Within PBEsol, Hf3W2 [R-3m] (on the lattice of Ta3W2) is found to have a lowest optical phonon at the zone centre (negative if imaginary) of 110.4 cm⁻¹.
Within r2SCAN+rVV10, InSb2Te4 [Cmcm] is found to have a mean Bader charge (In) of 0.69 e, a mean Bader charge (Sb) of 0.59 e and a mean Bader charge (Te) of -0.47 e.
Within r2SCAN, AgZr(BO3)2 [C2/c] is found to have a largest spin moment within a sphere of 0.39 μB.
tetragonal AgGaS2 was studied in LDA (remark: without LO-TO splitting), where its highest zone-center phonon frequency equals 364 cm-1. As measured, it has a highest zone-centre phonon of 368 cm⁻¹ (a transverse E mode).
Within r2SCAN+rVV10, C15H13ClN2O2 [Cc] is found to have a field gradient Vzz (Cl) of 34.6 ×10²¹ V/m², a field gradient's asymmetry (Cl) of 0.11, a quadrupole coupling size (Cl) of 68.3 MHz and a highest NQR line (Cl) of 34.2 MHz.
Within r2SCAN, RhTi3Se6 [R-3] is found to have a field gradient Vzz (Rh) of 1.09 ×10²¹ V/m², a field gradient's asymmetry (Rh) of 0.00, a field gradient Vzz (Se) of 12.4 ×10²¹ V/m² and a field gradient's asymmetry (Se) of 0.16.
Within r2SCAN, the (112) surface of SrMg6Si2 [P4/mmm] is found to have an adsorption energy of H by r2SCAN of -0.50 eV, an adsorption energy of S by r2SCAN of -2.38 eV and an adsorption energy of H less that of S by r2SCAN of 1.88 eV.
A (101) slab of TaVO5 [Pnma] (O-terminated, with 2 O and V beneath) was studied in r2SCAN, where its filled surface states above valence top equals 2.11 eV and its tensile surface stress averaged over directions equals 0.7 N/m.
Within r2SCAN+U, CaTaWO6 [P42nm] (at 300 K) is found to have a median free path (heat carriers) of 37 nm, a median speed (heat carriers) of 2.9 km/s and a median lifetime (heat carriers) of 10 ps.
Within PBEsol, Cr5B3 [I4/mcm] (-0.75% biaxial strain in the (001) plane) is found to have a density of states within about 0.4 eV of the Fermi level of 0.792 states/eV per atom, an energy relative to the unstrained cell of 2.008 meV/atom and a mean in-plane stress, positive in tension of -4.756 GPa.
Within r2SCAN+U, Ba2CrNbO6 [P63/mmc] (remark: without LO-TO splitting) is found to have a highest zone-center phonon frequency of 805 cm-1.
Hf0.52Al0.48O0.704N0.704 glass was studied in r2SCAN+rVV10 (remark: a learned potential made the glass; this method failed its lab check; its conductivities tend to be low), where its Allen-Feldman thermal conductivity (600 K) equals 0.968 W/(m K).
NaBaBO3 [C2/m] was studied in PBEsol, where its volume equals 13.4 Å³/atom. In the lab, it shows a volume of 13.51 Å³/atom (diffraction).
LaAuSi [P63/mmc] was studied in r2SCAN, where its unscreened plasma energy of free electrons equals 2.52 eV, its least unscreened plasma energy over polarisations equals 1.46 eV, its lowest plasmon equals 13.31 eV, its sunlight absorbed by an opaque piece equals 51 %, its daylight through a 10 nm film equals 39 % and its width of hyperbolic range equals 0.00 eV.
V2Pd8Ag [C2/m] was studied in r2SCAN, where its calculated band gap equals 0.00 eV.
Within r2SCAN, Mg2Rh5GeB2 [P4/mbm] is found to have an interband ε2 (3 eV) of 13 and an interband ε2 (5 eV) of 6.9.